LAK predicts that ordered ScTe0.5S0.5 [R3m] (remark: doubtful: the average over energy may be far from the value at the Fermi level itself, and can even change the other way) has a density of states within about 0.4 eV of the Fermi energy of 0.368 states/eV per atom.
DFT-PBEsol gives BaCuSi [P4/nmm] a formation energy from the elements of -0.32 eV/atom.
AM05 gives CaSe2Y [R-3m] a density of states within about 0.4 eV of the Fermi energy of 0.375 states/eV per atom.
DFT (LDA) gives elpasolite AgBiCl6Cs2 (biaxially strained by -2.4% in the (001) plane) an average volume per atom of 27.9 A^3/atom. In the lab, unstrained AgBiCl6Cs2 (Fm-3m) shows a volume of 31.43 Å³/atom (293 K, diffraction).